DFT-r2SCAN gives SmRhIn2 (Cmcm) a mass density of 9.05 g/cm3, an E_hull (compound itself excluded from the hull) of -20 meV/atom and a DOS at the Fermi level of 0.55 per eV per atom.
DFT-PBEsol predicts that Al at the Ga position in GaAs (P3m1, #156) (site fraction 1/18) (remark: doubtful) has an energy of substitution of -0.25 eV.
DFT-r2SCAN predicts that In₃Pa (Pm3̄m, #221) has an atomic volume of 25.1 Å3/atom.
In the lab, Ti (P63/mmc) shows a volume of 17.64 Å³/atom (diffraction). DFT-PBEsol predicts that face-centered cubic Ti has an atomic volume of 16.6 Å3/atom.
When Rb2MnCl4 (I4/mmm) is measured, the ordered moment is 4.4 μB (tetragonal, for Mn, 4.2 K). r²SCAN+rVV10 gives Rb2MnCl4 (I4/mmm) a maximum magnetic moment on an individual atom of 4.37 Bohr magnetons, a μ_0M_s of 0.00 T and an energy gain of the FM state over the most stable alternative spin configuration of -56 meV per magnetic atom.
DFT-PBEsol gives Pt3Ni2 (P-3m1) (remark: doubtful: the cell is unstable against strain in DFT) a second-order elastic constant C11 of 266.5 GPa, a second-order elastic constant C12 of 278.9 GPa, a second-order elastic constant C13 of 149.1 GPa, a second-order elastic constant C33 of 397.2 GPa and a second-order elastic constant C44 of 30.75 GPa.
DFT-r2SCAN predicts that CdNa₂SiO₄ (Pmn2₁, #31) has a r2SCAN electronic dielectric constant of 2.78.
When RuSc (Pm-3m) is measured, the volume is 16.43 Å³/atom (diffraction). AM05 gives B2 RuSc an atomic volume of 15.9 Å3/atom.
DFT-HSE06 gives beta-Y2Si2O7 (C2/m) a theoretical E_gap of 6.63 eV.
DFT-HSE06 predicts that PbSO₃ (Pnma, #62) has a theoretical E_gap of 4.97 eV.
r²SCAN+rVV10 gives Bi₂SrO₄ (I4/mmm, #139) an atomic volume of 17.4 Å3/atom.
vdW-DF-cx gives a 2D slab of HgI2-type ZnCl₂ (3 monolayers) an energy of cleavage of 0.26 J m-2.
optB88-vdW predicts that Mo₂WTa (P2/m, #10) has a formation energy per atom of -0.09 eV/atom.
a fit to the RPA's screening (on r²SCAN's bands) gives TlLaS2 (R-3m) a screening wavenumber of 1.23 Å⁻¹.
DFT-PBEsol predicts that WMnSrBaO₆ (F4̄3m, #216) (P = 4 GPa) (remark: doubtful: the k-mesh, or the interpolation on it, may be too coarse) has a maximum local spin moment of 3.018 Bohr magnetons.
DFT-PBE predicts that IrNiLuB (C2, #5) has an ω_p,min over all directions of 1.88 eV, a max. eigenvalue of the ω_p tensor of 2.65 eV, an rms group velocity of electrons at the Fermi energy of 2.09 10⁵ m/s, an electron mean free path–resistivity product λρ_0 of 23.4 10⁻¹⁶ Ω m², a ρ_0λ along the optimal transport axis of 17.7 10⁻¹⁶ Ω m² and a resistivity times electron mean free path along the axis where the product is largest of 29.2 10⁻¹⁶ Ω m².